Simulation summary

compound	space group	case	theory	volume per atom [A^3/atom]	observed
ε-FeSi	P213	at 4.5 GPa	PET-OMAD-S (machine-learned potential)	10.5	-
Ti₂NbCN₂	I4/mmm	-	optB86b-vdW	10.1	-
Sb₃GaSe₃STe₂	Cm	-	rev-vdW-DF2	27.5	-
PtSnO₂	R-3m	-	PET-OMat-S (machine-learned potential)	15.1	-
Sc₄NiPt	P2₁/m	-	r2SCAN	19.5	-
Au20Te3S7	P1	-	HSEsol	25.6	-
MgHg₂TeO₆	C2/m	-	r2SCAN	11.9	-
LiHf2Mo	Fm-3m	-	r2SCAN	17.9	-
AlB₂P₃	I-4m2	-	PBEsol	14.2	-
Rb₂NiCl₆	I4/mmm	-	r2SCAN+rVV10	25.0	-
Sb(OH)F₂	Cc	-	r2SCAN	14.1	-
Zn₂SeIBr	P4₂mc	-	HSE06+D3	27.5	-
Cs4TiGeO6	Cmc21	-	r2SCAN+rVV10	21.5	-
KB2F7	C2	-	r2SCAN+rVV10	13.5	-
ScTh2PS4	Pbam	-	r2SCAN	22.3	-
zinc-blende CdTe	-	at 3 GPa	PBE	33.7	CdTe (F-43m) at ambient pressure: volume 34.01 Å³/atom (diffraction)
fluorite CdF₂	Fm-3m	+2.4% biaxial strain in the (001) plane	WC	13.4	unstrained CdF2 (Fm-3m): volume 13.03 Å³/atom (diffraction)
LuNi₂Al	Fm-3m	-	PBEsol	14.4	-
ScGaAl₂N₄	P-42m	+1.2% biaxial strain in the (001) plane	PBEsol	11.7	-
Lu₂NiSn₆	Cmmm	-	r2SCAN+rVV10	23.0	volume 23.24 Å³/atom (diffraction)
KInSiTe₄	I-4	-	r2SCAN	37.8	-
NiAg₂Al₃	P4/mmm	-	PBE	15.1	-
MgCdTe2	P3m1	-	PBEsol	33.8	-
Li₂ScIn	Fm-3m	-	r2SCAN+rVV10	17.8	-